[hybrid DFT (HSE06)] Pb2TeSe [R-3m]: calculated electronic band gap = 0.94 eV; vs measured: PbSe0.5Te0.5 (alloy, Fm-3m): band gap = 0.3 eV (300 K, optical gap)